Experimentally, unstrained InTe (I4/mcm) has a band gap of 0.22 eV (polycrystal, optical absorption). We ran DD-r2SCANH+SOC on indium monotelluride [C2/m, #12] (on the lattice of InSe) and found that its calculated band gap Eg is 1.04 eV.